Within r²SCAN+U, Ba3Fe2InO8 (P-3m1) is found to have an elastic constant C<sub>11</sub> of 150 GPa, an elastic constant C<sub>12</sub> of 58.4 GPa, an elastic constant C<sub>13</sub> of 55.9 GPa, an elastic constant C<sub>33</sub> of 213 GPa, an elastic constant C<sub>44</sub> of 35.8 GPa and an elastic constant C<sub>14</sub> of -3.8 GPa.
Within r²SCAN + SOC, AuCuNi<sub>2</sub> (I-4m2) is found to have a m<sub>orb</sub>(Au) for M ∥ c of 0.025 Bohr magnetons and a m<sub>L</sub>(Au) with spins along the a direction of 0.021 Bohr magnetons.
L12 CrPt<sub>3</sub> ((110) biaxial strain, ε = -1.5%) was studied in WC, where its density of states within about 0.2 eV of the Fermi energy equals 1.137 states/eV per atom, its mean magnitude of the group velocity on the Fermi surface equals 3.305 10⁵ m/s, its spin polarisation in the vicinity of the Fermi level equals 56.97 % and its maximum spin magnetic moment on a single atom equals 2.617 Bohr magnetons. In the lab, unstrained CrPt3 (Pm-3m) shows an ordered moment of 2.88 μB (for Cr, polarized neutron diffraction).
Within a dielectric-dependent hybrid + SOC, the KTa<sub>x</sub>Nb<sub>1−x</sub>O<sub>3</sub> (x = 0.5)/Na<sub>0.5</sub>Ag<sub>0.5</sub>Nb<sub>0.5</sub>Sb<sub>0.5</sub>O<sub>3</sub> heterojunction, pseudomorphic on KTa<sub>0.5</sub>Nb<sub>0.5</sub>O<sub>3</sub>(001) (remark: this method failed a lab check: barrier for electrons) is found to have a CBO (second layer − the first layer) of 0.399 eV.
Within r2SCAN, PdTi2S4 (C2/m) is found to have a temperature coefficient of resistivity at room temperature of 0.38 % per K, an electrical resistivity at 77 K of 12 micro-ohm cm, a resistivity of a 8 nm nanowire along the most favorable of the three axes at room temperature of 130 micro-ohm cm, an electronic mean free path λ at room temperature weighted by contribution to the current of 6.3 nm, a τ<sub>Drude</sub> (300 K) of 15 fs and a κ<sub>e</sub> (Wiedemann–Franz, 300 K) of 8.8 W/mK.
Hf<sub>4</sub>N<sub>8</sub>Sc<sub>3</sub>Zr (R-3m) was studied in r2SCAN, where its average atomic basin volume of scandium from Bader analysis equals 8.9 Å3, its average atomic basin volume of hafnium from Bader analysis equals 10.9 Å3, its average atomic basin volume of zirconium from Bader analysis equals 11.5 Å3 and its average atomic basin volume of nitrogen from Bader analysis equals 12.9 Å3.
Within r2SCAN, VW3Cr4 (P4/mmm) is found to have an ε<sub>2</sub>^inter(3 eV) of 26 and an ε<sub>2</sub>^inter(5 eV) of 19.
Li12Mg3Si4 (I-43d) was studied in r2SCAN, where its lightness in the CIE L*a*b* color space equals 77, its CIE a* equals 0.00, its b* coordinate in CIELAB colour space equals 4 and its CIE 1976 a,b chroma equals 4.
Within r²SCAN+rVV10, Ca<sub>3</sub>I<sub>8</sub>Sn (R-3m) is found to have an electron effective mass in the ab plane of 0.29 m0.
AlN<sub>3</sub>Y<sub>4</sub> (P6<sub>3</sub>/mmc) was studied in r2SCAN, where its 4d-projected electron count per Y site in the occupied bands equals 1.6, its barycentre of the filled part of the Y 4d band referenced to the Fermi energy equals -2.89 eV, its 3p-projected electron count per Al site in the occupied bands equals 2.2, its barycentre of the filled part of the Al 3p band referenced to the Fermi energy equals -1.44 eV, its 2p-projected electron count per N site in the occupied bands equals 4.2 and its barycentre of the filled part of the N 2p band referenced to the Fermi energy equals -3.34 eV.
Within r²SCAN with HSE06 band edges, an oxygen interstitial (O<sub>i</sub>) in Ba<sub>3</sub>Nb<sub>2</sub>O<sub>18</sub>P<sub>4</sub> (P-1) (remark: further charges may be stable) is found to have a number of unpaired spins in charge state +3 of 1, a number of unpaired spins in charge state +1 of 1, a number of unpaired spins in charge state 0 of 0.00 and a number of unpaired spins in charge state -2 of 0.00.
Within r2SCAN, Ba<sub>2</sub>Mg<sub>16</sub>Zn (R3m) is found to have a bulk elastic modulus of 33 GPa.